[r2SCAN meta-GGA] Co₈Al in I4/mmm: bulk modulus = 197 GPa
[r2SCAN+rVV10] Zr5InBi3 in P63/mcm: bulk modulus = 107 GPa
[r2SCAN+SOC] CsHS3 in P21: mean electron mass = 1.09 m_e
[r2SCAN meta-GGA] Pd₂Cu₂Al₃ in R3̄m: permittivity at 633 nm (ε1) = -5.3, permittivity at 633 nm (ε2) = 3.2
[r2SCAN+U+rVV10] Tl₃Mn₂SnCl₉ in P3̄m1: volume = 27.5 Å³/atom
[r2SCAN meta-GGA] TiMoGe₄ in Cmmm: mean Bader basin volume (Ti) = 10.2 Å³, mean Bader basin volume (Mo) = 15.8 Å³, mean Bader basin volume (Ge) = 16.6 Å³
[r2SCAN+rVV10] SrAs in P-62m: highest phonon frequency = 244 cm-1, mean phonon frequency = 126 cm-1, Debye temperature of the mean phonon frequency = 243 K, widest phonon gap = 21 cm-1, zero point energy = 23.5 meV/atom, isochoric specific heat at 298 K = 0.297 J/(g K)
[r2SCAN+U] CuFeO(PO₄) in Pnma, T/K = 300: lattice thermal conductivity (a) = 3.2 W/(m K), lattice thermal conductivity (b) = 6.4 W/(m K), lattice thermal conductivity (c) = 5.0 W/(m K)
[r2SCAN meta-GGA] BaZnSbF in P4/nmm, (1 0 0)-oriented surface, BaZnSbF termination above BaZnSbF: tensile surface stress averaged over directions = 0.4 N/m
[SG4] KTlI₂ in R3m, +1.5% [112̄0] uniaxial strain: volume = 43.3 Å³/atom
[r2SCAN meta-GGA] NbMnAu2 in P4/mmm: states at Fermi level with spin-orbit coupling = 0.56 per eV per atom
[r2SCAN meta-GGA] Ti₃AgC in Cmcm: volume = 14.8 Å³/atom
[r2SCAN meta-GGA] Cu6InAl6 in Immm: bulk modulus = 114 GPa
[r2SCAN+SOC] Sc₂HfCo₃ in P4/mmm: spin magnetisation = 0.16 T
[optB86b-vdW] bismuth telluride in P3̄c1: volume = 36.5 Å³/atom; vs measured: Bi2Te3 (R-3m): volume = 33.95 Å³/atom (diffraction)
[r2SCAN meta-GGA] Nd₄Mg₃Co₂ in P2/m: elastic constant (C11) = 56.0 GPa, elastic constant (C12) = 36.0 GPa, elastic constant (C13) = 32.3 GPa, elastic constant (C22) = 63.1 GPa, elastic constant (C23) = 31.5 GPa, elastic constant (C33) = 51.1 GPa
[r2SCAN+rVV10 with HSE06 band edges] alpha-Bi₂O₂(SeO₃) in Aem2, Er incorporated on the Bi sublattice, Wyckoff 8d, x = 0.11, y = 0.09, z = 0.47, optimal growth conditions for forming this defect: formation energy with Fermi level in mid gap = -0.01 eV
[r2SCAN meta-GGA] ScNi2Si2 in I4/mmm: shear modulus = 68 GPa, Young's modulus = 178 GPa
[r2SCAN meta-GGA] YAl₃N₄ in Cm: isochoric specific heat at 298 K = 0.595 J/(g K)
[r2SCAN meta-GGA] Sr₃Au₂Al₃ in Cmcm: colour CIELAB (L*) = 75, colour CIELAB (a*) = 3, colour CIELAB (b*) = 2, colour CIELAB (C*) = 4
[r2SCAN with the coupling to phonons] Zr₄CN₃ in R3̄m: Sommerfeld coefficient γ in r2SCAN = 9.15 mJ/(mol K²)
[r2SCAN meta-GGA] Mg2RuH4 in Cmcm: shear modulus = 45.7 GPa, Young's modulus = 113 GPa, Poisson ratio = 0.23, density = 3.66 g/cm³, hydrostatic bulk modulus = 69.8 GPa, universal anisotropy index = 0.58
[r2SCAN with HSE06 band edges] Er₃CuSnS₇ in P6₃, Mg incorporated on the Er sublattice (remark: further charges may be stable): unpaired electrons outside 4f shells (charge 0) = 1, unpaired electrons outside 4f shells (charge -1) = 0.00
[r2SCAN meta-GGA] La₃Fe₂Si₇ in Cmmm (remark: With all its spins parallel, the crystal lies 26 meV per spin above this order in r2SCAN, which is far less than in the model. So its spins don't follow the model, and none of these values can be relied on): mean spins with what they induce (Fe) = 1.32 μB
[HSE06+SOC] CaInAlF₆ in P312, hole transport: highest power factor over relaxation time (300 K) = 11 ×10¹⁰ W/(m K² s), highest power factor over relaxation time (600 K) = 22 ×10¹⁰ W/(m K² s), highest power factor over relaxation time (900 K) = 24 ×10¹⁰ W/(m K² s)
[r2SCAN meta-GGA] Na₂GeTeO₆ in P3̄1c: net moment = 0.00 μB/atom
[HSE06 hybrid DFT] orthorhombic perovskite yttrium scandate, O self-interstitial (remark: further charges may be stable): transition level above valence band (0/-2) = 2.50 eV, transition level below conduction band (0/-2) = 3.83 eV
[HSE06 hybrid DFT] yttrium thiophosphate in I4₁/acd: energy of formation = -1.18 eV/atom
[r2SCAN with HSE06 band edges] BaNiO₂ in Cmcm, N incorporated on the O sublattice: transition level above valence band (0/-1) = 1.60 eV, transition level below conduction band (0/-1) = 1.08 eV
[r2SCAN meta-GGA] EuSi2O2N2 in P1: bulk over shear modulus = 1.70, longitudinal sound speed = 6.50 km/s, transverse sound speed = 3.74 km/s, mean sound speed = 4.15 km/s, Debye temperature = 527 K, minimum lattice thermal conductivity = 1.4 W/(m K)
[HISS] LaAl2Si2 in P-3m1, +2% biaxial strain in the (0001) plane: theoretical band gap = 0.00 eV
[r2SCAN+rVV10] BaSrNi in P2₁/m: energy of formation = 0.05 eV/atom